Reported measurements

When Lu4Zn5Ge6 (Cmc21, 60 atoms per cell, diffraction) is measured, the cell volume V is 1155 Å³. When MnIr (P4/mmm, 2 atoms per cell, diffraction) is measured, the cell volume V is 27.07 Å³.